Calculated properties

| Compound | Space group | System | Functional | Remark | Highest optical phonon frequency at Γ [1/cm] | experimental value |
|---|---|---|---|---|---|---|
| ScCoZn | Imma | - | HSE06 | without LO-TO splitting | 316 | - |
| 2H delafossite copper aluminum oxide | - | +1.6% biaxial strain in the (10-10) plane, other dimensions held | HSE06 | without LO-TO splitting | 842 | unstrained CuAlO2 (delafossite, R-3m): highest zone-centre phonon 767 cm⁻¹ (powder, Raman spectroscopy) |
| LuSbSe | I4/mmm | on the lattice of ScSbSe | PBEsol | without LO-TO splitting | 186 | - |
| TaIr2Cu | I4/mmm | +0.8% biaxial strain in the (001) plane | r²SCAN | without LO-TO splitting | 203 | - |
| PdTe5 | P2/m | - | HSE06 | without LO-TO splitting | 189 | - |
| RhAl3 | P63/mmc | - | PBEsol | without LO-TO splitting | 384 | - |
| Sn2PtS4Se2 | C2/m | -1% biaxial strain in the (100) plane | rVV10 | without LO-TO splitting | 298 | - |
| Ni3InSn2 | P6/mmm | - | PET-OMat-S (machine-learned potential) | without LO-TO splitting | 244 | - |
| B2 IrAl | - | - | r²SCAN | without LO-TO splitting | 294 | - |
| Ni3Sn4 | C2/m | +2.4% shear strain between [010] and [100] | PET-OMat-S (machine-learned potential) | without LO-TO splitting | 240 | - |
| TaCuGe | P63/mmc | on the lattice of ZrCuGe | PBEsol | without LO-TO splitting | 267 | - |
| Zr2SnS6 | P-3m1 | - | r²SCAN+rVV10 | without LO-TO splitting | 359 | - |
| LaAg2Al2 | I4/mmm | -1.5% biaxial strain in the (110) plane | HSE06 | without LO-TO splitting | 352 | - |
| K3NaBe2F8 | P-3m1 | - | r²SCAN | has imaginary modes; without LO-TO splitting | 940 | - |
| ZrRu2Sb | P4/mmm | - | PET-MAD-S 1.6 (machine-learned potential) | without LO-TO splitting | 206 | - |
| Zr3C2N | P-3m1 | - | r²SCAN | without LO-TO splitting | 628 | - |